Computed values

According to r²SCAN+rVV10, Pm-3m KHgF3(110) with a Pm-3m SrTiO3(110) overlayer has an ideal work of separation (W_sep) of 1.65 J/m², a minimum interfacial distance of 2.02 Å and an interface dipole of 0.241 eV.

At the r²SCAN+rVV10 with HSE06 band edges level, interstitial Ca in Ca4Bi2O in I4/mmm (remark: further charges may be stable) shows a (2+/+) defect level above the top of the valence band of 1.40 eV, a (2+/+) defect level below the bottom of the conduction band of 0.02 eV, a (+/0) defect level above the top of the valence band of 1.42 eV and a (+/0) defect level below the bottom of the conduction band of 0.01 eV.

Experiment gives unstrained Ga5La3O14Sn (P321) a band gap of 4.6 eV (UV-vis absorption edge). According to DFT-PBEsol, trigonal Ga5La3O14Sn in P321 (-2% biaxial strain in the (0001) plane) has a theoretical minimum direct energy gap of 3.542 eV.

According to DFT-r2SCAN, rhombohedral H6Na4Ru in R-3c (at 300 K) has a percentage ratio of third-order to harmonic forces under classical thermal sampling of 22.

At the DFT-r2SCAN level, monoclinic CaGa2GeO6 in C2/c shows a Ga quadrupolar coupling constant C_Q (absolute value) of 10.1 MHz, a highest Ga NQR frequency of 5.15 MHz, a zz component of the Ge electric-field-gradient tensor in its principal axis system of -6.27 ×10²¹ V/m², an EFG asymmetry parameter η at the Ge site of 0.39, a Ge quadrupolar coupling constant C_Q (absolute value) of 29.7 MHz and a highest Ge NQR frequency of 4.89 MHz.

According to r²SCAN+U+rVV10 shifted to the HSE06 gap, Mn2TiO6 in C2/m has a n at 589 nm along the indicatrix axis 40° from the crystallographic c axis of 2.13, a principal refractive index at 589 nm (49° from a) of 2.70 and a n (E ∥ b, λ = 589 nm) of 2.73.

At the r²SCAN+U level, SrFe3O(PO4)3 in P21/m (at 300 K) shows a phonon frequency below which 50% of the heat is carried of 57 cm^-1 and a phonon frequency below which 90% of the heat is carried of 186 cm^-1.

At the DFT-r2SCAN level, orthorhombic FeNi6Zn5 in Cmmm shows a largest sphere-integrated spin magnetic moment of 3.15 μ_B.

At the DFT-r2SCAN level, tetragonal Al4Ru5Zr in P4/mmm shows a volume-normalized absorption cross section of a small nanosphere in water (400–700 nm) of 15 μm²/μm³ and a volume-normalized absorption cross section of a small nanosphere in water (700–1350 nm) of 9.8 μm²/μm³.

At the DFT-r2SCAN level, monoclinic GeLa2Ni2 in C2/c shows a bulk elastic modulus of 83 GPa.

At the r²SCAN shifted to the HSE06 gap + SOC level, AlSiPo in R-3m shows a theoretical energy difference ΔE (absorption onset minus band gap) of 0.82 eV, an optical absorption edge at 10 μm⁻¹ (direct transitions only) of 2.52 eV, an α_dir(589 nm) of 3.0 per μm and an ideal solar cell efficiency for a 0.5 μm thick absorber with direct absorption only of 13.5 %.

According to r²SCAN+rVV10 with HSE06 band edges, Fm-3m Pt(100)/I-42m Cu2CdSnS4(001) (remark: this method failed a lab check: a barrier's change between two metals on one substrate) has an electron injection barrier of 0.467 eV and a hole injection barrier of 0.603 eV.

According to r²SCAN+U, triclinic FeMg4O5 in P-1 has a largest sphere-integrated spin magnetic moment of 3.45 μ_B.

According to r²SCAN + SOC, Co2RuIr in I-4m2 has an orbital magnetic moment of iridium with spins along the a axis of -0.045 μ_B.

According to r²SCAN with HSE06 band edges, a N dopant on an O site in monoclinic O4Se3Sr4 in Pm (site 2c at 0.18 0.14 0.36) (remark: further charges may be stable) has an emission bandwidth at room temperature for electron capture by a center of charge 0 of 0.50 eV.

According to r²SCAN+rVV10, hexagonal AuSbSr in P6_3/mmc has a C11 of 139 GPa, a C12 of 62.2 GPa, a C13 of 24.1 GPa, a C33 of 67.2 GPa and a C44 of 26.6 GPa.